compound, symmetry, system, theory, remark, result, experiment
Al2SnS4, I4, -, HSE06 hybrid DFT, -, calculated bandgap energy 2.7 eV, -
tetragonal Be3As2, P-4m2, -, r2SCAN meta-GGA, -, atomic volume 15 Å³ per atom, -
orthorhombic CdPdIr2O6, Cmmm, -, r2SCAN meta-GGA, the magnetic order is undecided, net magnetization 0.0 μB/atom, -
MgZnHgTe3, Imm2, +2% biaxial strain in the (001) plane, DFT (PBEsol), -, "hole eff. mass (directional harmonic avg.) 0.179 m₀; elastic strain energy 3.275 meV/atom; average in-plane normal stress (+ tensile, − compressive) 0.840 GPa", -
rock-salt LaP, Fm-3m, -, DFT (PBEsol), -, bulk modulus K 78 GPa, bulk modulus = 67 GPa
monoclinic HfZrSeS5, Pm, "nanosheet, 2 layers", SevenNet-l3i5+D3(BJ) (machine-learned potential), -, cleavage energy Ecl 0.3 J m-2, -
Pb2Zn2S3Se, P3m1, -, r2SCAN meta-GGA, -, electron effective mass m* 0.77 m₀, -
triclinic Li3Al2(PO4)3, P1, gap: HSE06, the Bethe-Salpeter equation (on r²SCAN's bands), -, BSE binding energy of the lowest singlet exciton 1.163 eV; energy of the lowest singlet exciton relative to the lowest triplet 162.3 meV, -
tetragonal KRu2As2, I4/mmm, -, "r²SCAN+rVV10, from the Fermi surface", -, mean intraband plasma frequency 3.60 eV, -
monoclinic Pb2MnSiO6, C2/c, -, r²SCAN+U, -, density 7.33 g/cm3; ΔE vs. competing phases 22 meV/atom, -
Cs3FeO3, Amm2, -, r²SCAN+rVV10, -, atomic volume 24 Å³ per atom, -
CaF2, Fm-3m, +0.5% uniaxial strain along [001], PET-MAD-S 1.6 (machine-learned potential), -, atomic volume 14 Å³ per atom, unstrained CaF2 (Fm-3m): volume = 13.59 Å³/atom (diffraction)
hexagonal PbZnS2, P63mc, -, DFT (PBEsol), doubtful, direction-averaged optical dielectric constant 7.675; isotropically averaged refractive index n(λ → ∞) 2.770, -
cubic TiTc, Pm-3m, -, DFT (PBEsol), -, elastic tensor component C44 66.17 GPa; νH 0.332; longitudinal wave speed cL in a polycrystal 6.305 km/s; transverse wave speed cT in a polycrystalline solid 3.165 km/s; Debye temperature from elastic constants 434.3 K, -
Sc2InN3, P-3m1, -1% uniaxial strain along [0001], r²SCAN+D3(BJ), -, direction-averaged optical dielectric constant 8.359; isotropically averaged refractive index n(λ → ∞) 2.891; signed birefringence (nε − nω) -0.068, -
monoclinic La3Bi5O8Te4, Cm, -, r²SCAN+D4, -, density 8.37 g/cm3; ΔE vs. competing phases 32 meV/atom, -
monoclinic LuWSe2Br3, C2, -, r²SCAN+rVV10 with independent particles and HSE06's gap, -, IPA optical dielectric constant 6.32; polarization anisotropy of the absorption onset 1.45 eV; photovoltaic efficiency limit for an absorber thickness of 500 nm 25.7 %; absorption coefficient at 589 nm 6.09 per μm, -
rhombohedral UTi2H6, R3, -, r2SCAN meta-GGA, -, density 7.33 g/cm3; ΔE vs. competing phases 49 meV/atom; cohesion energy 3.66 eV atom⁻¹; total DOS at the Fermi energy 0.36 per eV per atom, -
trigonal HgBe2S3, P3m1, -, DFT (PBEsol), -, min. optical phonon freq. at Γ (imag. as negative) 43.60 cm⁻¹, -
tetragonal ScAg4, I4/m, -, DFT (PBE), -, bulk modulus K 92 GPa, -
delafossite CuInO2, -, -, HSE06 hybrid DFT, -, calculated bandgap energy 1.6 eV, -
tetragonal Mg2Zn3Se5, I-4m2, -, "r²SCAN, with polar phonons by Feynman's polaron", -, mp* (large electron polaron) 0.178 m₀; Fröhlich polaron mass for holes 1.164 m₀, -
MgAu2O4, P2/m, -, r2SCAN meta-GGA, -, atomic volume 16 Å³ per atom, -
orthorhombic Dy3O4Br, Cmcm, -, DFT (PBE), -, density 7.45 g/cm3; ΔE vs. competing phases -4 meV/atom, -
tetragonal ScPt4Al, I4/mmm, -, r2SCAN meta-GGA, -, density 15.41 g/cm3; ΔE vs. competing phases -21 meV/atom; cohesion energy 6.19 eV atom⁻¹; total DOS at the Fermi energy 0.26 per eV per atom, -
Ca paired with P in Ga18In18N36 of 8 nm thickness, -, -, VASP (HSE06 on PBE+U geometries), -, "level position in the gap, Et − E_VBM 0.8171 eV; log10 of the trap-assisted (SRH) recombination lifetime -8.91 s; internal quantum efficiency at 1000 A/cm² 8.27 %", -
rock salt AgCl, -, at 6 GPa, GFN1-xTB (tight binding), -, atomic volume 20 Å³ per atom, AgCl (Fm-3m) at ambient pressure: volume = 21.33 Å³/atom (diffraction)
rock salt HfC, -, -, WC, -, D(E) averaged from about 0.4 eV below to about 0.4 eV above EF 0.151 states/eV per atom, -
orthorhombic NbTiMo2, Cmmm, on the lattice of NbWMo2, DFT (PBEsol), -, D(E) averaged from about 0.2 eV below to about 0.2 eV above EF 1.087 states/eV per atom; Fermi velocity averaged over the Fermi surface 3.882 10⁵ m/s; intraband plasma frequency ωp (isotropic average) 6.743 eV; ⟨ρλ⟩ (orientational average) 6.163 10⁻¹⁶ Ω m², -
cerussite (PbCO3), -, -, r2SCAN meta-GGA, -, density 6.58 g/cm3; ΔE vs. competing phases -75 meV/atom; cohesion energy 5.28 eV atom⁻¹, "density = 6.55 g/cm³ (cerussite, aragonite type, specific gravity), cohesive energy = 2358.3 kJ/mol (standard enthalpy of atomisation at 298 K)"
tetragonal NaZnGe, P4/nmm, -, PET-OMat-S (machine-learned potential), -, min. optical phonon freq. at Γ (imag. as negative) 76.28 cm⁻¹, -
monoclinic Sr2Au3Cd, Cm, -, r2SCAN meta-GGA, -, density 9.55 g/cm3; ΔE vs. competing phases 13 meV/atom; cohesion energy 3.20 eV atom⁻¹; total DOS at the Fermi energy 0.44 per eV per atom, -